According to SevenNet-l3i5 (machine-learned potential), Mn substituting for Ni in Zr2NiAl8 in P4/mmm (1 in 4) has a substitutional energy of 0.85 eV.

At the r2SCAN+rVV10 level, Ti$_5$Te$_4$(100) on top of ScAl$_3$N$_4$(010) [wurtzite (11-20)] shows a smallest cross-interface atomic separation of 2.01 Å and an interfacial dipole energy of 0.65 eV.

According to MACE-MPA-0 (machine-learned potential), Ta$_2$WCo$_9$ in R3m ((10$\bar{1}$0) plane strained biaxially by +0.5%) has an atomic volume of 12.1 Å³/atom.

At the r2SCAN level, CuAgZn$_2$ in I$\bar{4}$m2 shows a number of electrons in occupied 3d states per Cu atom of 9.8, an occupied Cu 3d band center relative to the Fermi level of -3.06 eV, a number of electrons in occupied 4d states per Ag atom of 9.8, an occupied Ag 4d band center relative to the Fermi level of -5.61 eV, a number of electrons in occupied 3d states per Zn atom of 10 and an occupied Zn 3d band center relative to the Fermi level of -7.76 eV.

At the r2SCAN+U level, Ba$_2$MnSbO$_6$ in I4/mmm shows a number of electrons in occupied 5p states per Ba atom of 5.9, a centroid of the occupied Ba 5p PDOS (E$_{VBM}$ = 0) of -10.75 eV, a number of electrons in occupied 3d states per Mn atom of 4.9, a centroid of the occupied Mn 3d PDOS (E$_{VBM}$ = 0) of -3.71 eV, a number of electrons in occupied 5s states per Sb atom of 0.7 and a centroid of the occupied Sb 5s PDOS (E$_{VBM}$ = 0) of -8.54 eV.

At the r2SCAN level, InAl2P2As in P3m1 shows an atomic volume of 22.9 Å³/atom.

At the r2SCAN+rVV10 level, C₅H₆AgN₃O₂ in Fdd2 shows a ΔE$_f$ of -0.08 eV per atom.

According to r2SCAN, ordered ZrSb$_{0.5}$As$_{0.5}$ in R3m has a N(E$_F$) of 0.10 per eV per atom.

According to r2SCAN+rVV10, C$_{15}$H$_{16}$N$_2$O in Cc has an atomic volume of 8.4 Å³/atom.

According to DD-RSH-CAM, Cl substituting for S ($\mathrm{Cl_{S}}$) in RbAg$_3$S$_2$ in C2/m (Wyckoff site 4i, x = 0.48, y = 0, z = 0.77) has a trap level E$_t$ − E$_v$ (0/+) of 1.53 eV and a trap depth E$_c$ − E$_t$ (0/+) of 0.02 eV.

According to PBEsol+D3(BJ), BaGa$_2$In$_2$O$_7$ in R32 (remark: doubtful: it includes the strain energy of another functional's geometry) has a ΔE$_f$ of -1.61 eV per atom.

At the r2SCAN, at 300 K with vibrations level, SmAlO$_3$ in Pnma shows an equilibrium volume at 300 K (r2SCAN + phonons) of 10.56 Å³/atom. Experimentally, it has a volume of 10.46 Å³/atom (diffraction).